Formula & Symmetry & Functional & Result & observed \\
\hline
CaYbInS4 & Pnma & r2SCAN+rVV10 shifted to the HSE06 gap & long-wavelength refractive index 2.29; high-frequency dielectric constant ε$_∞$ 5.25; refractive index at 589 nm 2.85; optical birefringence (λ → ∞) 0.071; refractive-index anisotropy at 589 nm 0.501; lowest photon energy with direct absorption coefficient α$_{dir}$ ≥ 1 μm⁻¹ 2.20 eV & - \\
TlHoF6 & R-3 & r2SCAN shifted to the HSE06 gap & long-wavelength refractive index 1.44; high-frequency dielectric constant ε$_∞$ 2.08; refractive index at 589 nm 1.45; optical birefringence (λ → ∞) 0.001; refractive-index anisotropy at 589 nm 0.001; constringence 58 & - \\
tetragonal LaPrCr$_2$O$_8$ & I-4m2 & r2SCAN+U shifted to the HSE06 gap & long-wavelength refractive index 2.02; high-frequency dielectric constant ε$_∞$ 4.08; refractive index at 589 nm 2.09; optical birefringence (λ → ∞) 0.138; refractive-index anisotropy at 589 nm 0.124; lowest photon energy with direct absorption coefficient α$_{dir}$ ≥ 1 μm⁻¹ 2.35 eV & - \\
rhombohedral Na$_3$Dy$_3$SnSe$_8$ & R-3m & r2SCAN+rVV10 shifted to the HSE06 gap & long-wavelength refractive index 2.54; high-frequency dielectric constant ε$_∞$ 6.44; refractive index at 589 nm 2.73; optical birefringence (λ → ∞) 0.255; refractive-index anisotropy at 589 nm 0.402; lowest photon energy with direct absorption coefficient α$_{dir}$ ≥ 1 μm⁻¹ 0.85 eV & - \\
rhombohedral Ca$_7$SeBr$_{12}$ & R-3 & r2SCAN+rVV10 shifted to the HSE06 gap & long-wavelength refractive index 1.79; high-frequency dielectric constant ε$_∞$ 3.19; refractive index at 589 nm 1.82; optical birefringence (λ → ∞) 0.005; refractive-index anisotropy at 589 nm 0.006; constringence 32 & - \\
orthorhombic PZT 40/60 & Pmm2 & r2SCAN shifted to the HSE06 gap & long-wavelength refractive index 2.33; high-frequency dielectric constant ε$_∞$ 5.41; refractive index at 589 nm 2.41; optical birefringence (λ → ∞) 0.013; refractive-index anisotropy at 589 nm 0.015; constringence 23 & PbZr0.4Ti0.6O3 (alloy, P4mm): refractive index = 2.5 (film, at 800 nm, ellipsometry) \\
C13H10CrO5 & P-1 & r2SCAN+rVV10 shifted to the HSE06 gap & long-wavelength refractive index 1.90; high-frequency dielectric constant ε$_∞$ 3.59; refractive index at 589 nm 1.98; optical birefringence (λ → ∞) 0.123; refractive-index anisotropy at 589 nm 0.182; constringence 13 & - \\
tetragonal MgFeRhO$_4$ & P4$_1$22 & r2SCAN+U shifted to the HSE06 gap & long-wavelength refractive index 2.33; high-frequency dielectric constant ε$_∞$ 5.45; refractive index at 589 nm 2.51; optical birefringence (λ → ∞) 0.001; refractive-index anisotropy at 589 nm 0.012; lowest photon energy with direct absorption coefficient α$_{dir}$ ≥ 1 μm⁻¹ 2.77 eV & - \\
orthorhombic Ba$_3$GeO & Imma & r2SCAN+rVV10 shifted to the HSE06 gap & long-wavelength refractive index 3.95; high-frequency dielectric constant ε$_∞$ 15.6; refractive index at 589 nm 3.36; optical birefringence (λ → ∞) 0.253; refractive-index anisotropy at 589 nm 0.762; lowest photon energy with direct absorption coefficient α$_{dir}$ ≥ 1 μm⁻¹ 0.43 eV & - \\
monoclinic CsCaCuH$_4$ & P2$_1$/m & r2SCAN shifted to the HSE06 gap & long-wavelength refractive index 1.94; high-frequency dielectric constant ε$_∞$ 3.76; refractive index at 589 nm 2.02; optical birefringence (λ → ∞) 0.027; refractive-index anisotropy at 589 nm 0.037; constringence 15 & - \\
Ba3Ti2O7 & Fmm2 & r2SCAN shifted to the HSE06 gap & long-wavelength refractive index 2.14; high-frequency dielectric constant ε$_∞$ 4.58; refractive index at 589 nm 2.21; optical birefringence (λ → ∞) 0.067; refractive-index anisotropy at 589 nm 0.079; constringence 24 & - \\
orthorhombic Gd$_2$GaSbO$_7$ & Imma & r2SCAN shifted to the HSE06 gap & long-wavelength refractive index 1.99; high-frequency dielectric constant ε$_∞$ 3.98; refractive index at 589 nm 2.03; optical birefringence (λ → ∞) 0.027; refractive-index anisotropy at 589 nm 0.029; constringence 40 & - \\